Computed values

Pd8In2P (Immm); r²SCAN; interband ε2 (3 eV) 10; interband ε2 (5 eV) 5.9
sodalite-type Li4Al3Ge3O12Br; HSE; calculated band gap 5.30 eV
amorphous H48Si30N22 at 2.353 g/cm³; r2SCAN+rVV10 (remark: a learned potential made the glass; the glass is under strong stress); harmonic heat capacity (100 K) 0.248 J/(g K); harmonic heat capacity (150 K) 0.421 J/(g K); harmonic heat capacity (200 K) 0.588 J/(g K); harmonic heat capacity (250 K) 0.749 J/(g K); harmonic heat capacity (300 K) 0.896 J/(g K); harmonic heat capacity (400 K) 1.14 J/(g K)
stillwellite-(Ce) (CeSiBO5); r2SCAN+U; site moments (Ce) 0.95 μB
triclinic BaAgF5 (barium silver fluoride) (P-1, triclinic), hole transport; HSE06 + SOC; Seebeck coefficient at 300 K (doping 1e+18 per cm³) 746 μV/K; Seebeck coefficient at 300 K (doping 1e+19 per cm³) 547 μV/K; Seebeck coefficient at 300 K (doping 1e+20 per cm³) 349 μV/K; Seebeck coefficient at 300 K (doping 1e+21 per cm³) 152 μV/K
Al2O3 with a crystalline Os3Pd overlayer, interfacial oxygen 2 nm⁻²; r2SCAN with HSE06 band edges (remark: a learned potential made the glass; doubtful); hole barrier 3.534 eV
triclinic Sn2P2O7 (P-1, triclinic); r2SCAN+rVV10; bulk over shear modulus 1.12; longitudinal sound speed 3.07 km/s; transverse sound speed 1.96 km/s; mean sound speed 2.16 km/s; Debye temperature 258 K; minimum lattice thermal conductivity 0.63 W/(m K)
LiVCl4 (P2/c); r2SCAN+rVV10 (remark: the magnetic order is undecided); net moment 0.33 μB/atom
orthorhombic Nd2ThS5 (neodymium thorium sulfide) (Pnma, orthorhombic); r²SCAN; electron density of states mass 0.70 m_e; effective density of conduction states at 300 K 1.5e+19 per cm³; distance to the next conduction band 0.40 eV; hole mass 0.98 m_e; hole density of states mass 1.5 m_e; effective density of valence states at 300 K 4.7e+19 per cm³
RbAgO (I4/mmm); r²SCAN; vibrational free energy (50 K) 34 meV/atom; vibrational free energy (100 K) 27 meV/atom; vibrational free energy (200 K) 4 meV/atom; vibrational free energy (298 K) -31 meV/atom; vibrational free energy (600 K) -177 meV/atom; vibrational free energy (1000 K) -429 meV/atom
cubic GeSe, (1 1 0) face; r²SCAN (remark: perhaps lowered by a distortion); surface energy 0.20 J/m2
monoclinic As2Se3(010) on top of orthorhombic Au2O3(110); r2SCAN+rVV10; shortest distance across 1.73 Å; interface dipole -1.02 eV
HfW2 on SiGe(001); r2SCAN with HSE06 band edges (remark: this method failed its lab check); electron barrier 0.48 eV; hole barrier 0.56 eV
monoclinic Y6N5 (yttrium nitride) (C2/m, monoclinic); r²SCAN; rms displacement along one axis at 0 K (Y) 0.034 Å; rms displacement along one axis at 0 K (N) 0.057 Å
cubic Ba2TiNbO6 (barium titanium niobium oxide) (Fm-3m, cubic), P = 2 GPa; HSE; calculated band gap 0.00 eV
monoclinic ordered Mg0.25Zn0.75O (Cm, monoclinic); GW (G0W0@PBE); calculated smallest direct gap 2.725 eV; vs experiment: Mg0.25Zn0.75O (alloy, P63mc): band gap = 3.83 eV (film, optical absorption)
tetragonal La2O2Se (I4/mmm, tetragonal), +0.5% equibiaxial strain in (001); GGA-PBEsol; calculated band gap 2.46 eV
orthorhombic Y3CoSn2 intermetallic (Pnma, orthorhombic); r²SCAN; field gradient Vzz (Co) 8.32 ×10²¹ V/m²; field gradient's asymmetry (Co) 0.09; quadrupole coupling size (Co) 84.5 MHz; highest NQR line (Co) 18.1 MHz
orthorhombic Ti3CrAl2 intermetallic (Cmmm, orthorhombic); r²SCAN; bulk modulus 139 GPa
trigonal Mg2Ga2S3Te2 (P-3m1, trigonal); HLE17; mean electron mass 0.37 m_e
B2 CoFe (Pm-3m, cubic), -2.4% equibiaxial strain in (110); HSE; volume 11.4 Å³/atom; vs experiment: unstrained CoFe (Pm-3m): volume = 11.66 Å³/atom (diffraction)
Ge14Si17P (Pm); r²SCAN; resistivity times mean free path along worst axis 397 ×10⁻¹⁶ Ω m²
trirutile CoSb2O6, at a temperature of 300 K; r2SCAN+U; frequency below which heat is carried (50%) 93 cm-1; frequency below which heat is carried (90%) 201 cm-1
double perovskite Eu2HoTaO6, V(Ho)^0, at the Ho-rich extreme; r²SCAN; unrelaxed formation energy 6.65 eV